{"compound": "Se1 Te1", "space_group": "P1", "method": "PET-OMAD-S (machine-learned potential)", "bulk modulus [GPa]": 31}
{"compound": "Se4 Te2 Ti2 V1", "space_group": "C2/m", "method": "rVV10", "bulk modulus [GPa]": 36}
{"compound": "Ge1 La1 Pt1", "space_group": "I4_1md", "method": "r²SCAN", "bulk modulus [GPa]": 109, "observed": "bulk modulus 144 GPa (tetragonal, non-centrosymmetric ordered alpha-ThSi2 type, 300 K, high-pressure synchrotron powder XRD)"}
{"compound": "Al1 Pt1 Ti1", "space_group": "P6_3/mmc", "method": "r²SCAN", "bulk modulus [GPa]": 169}
{"compound": "Cr3 Mg2 O8 V1", "space_group": "R-3m", "method": "r2SCAN+U", "bulk modulus [GPa]": 185}
{"compound": "C10H12S4", "space_group": "P-1", "method": "r2SCAN+rVV10", "bulk modulus [GPa]": 13}
{"compound": "HfSiC2", "space_group": "P3m1", "method": "GGA-PBEsol", "bulk modulus [GPa]": 170}
{"compound": "As2 Ba1 Hf1", "space_group": "P6_3/mmc", "method": "HSE", "bulk modulus [GPa]": 68}
{"compound": "Hf3ZrPt4", "space_group": "Pm", "method": "r²SCAN", "bulk modulus [GPa]": 187}
{"compound": "NiIrPt2", "space_group": "R3m", "method": "r²SCAN", "bulk modulus [GPa]": 265}
{"compound": "Ca2MgHg3O6", "space_group": "C2/m", "method": "MACE-MPA-0+D3(BJ) (machine-learned potential)", "bulk modulus [GPa]": 79}
{"compound": "Li5 P1 S1", "space_group": "P6_3/mmc", "method": "r²SCAN", "bulk modulus [GPa]": 41}
{"compound": "Ta4 Ti5 V1", "space_group": "P4/mmm", "method": "GGA-PBEsol", "bulk modulus [GPa]": 156}
{"compound": "Ir1 Sn1 Y1", "space_group": "P-62m", "method": "r²SCAN", "bulk modulus [GPa]": 129}
{"compound": "C12H14Cl2N2OS", "space_group": "P-1", "method": "r2SCAN+rVV10", "bulk modulus [GPa]": 11}
{"compound": "CsRbBr2F2", "space_group": "I4mm", "method": "GGA-PBEsol", "bulk modulus [GPa]": 20}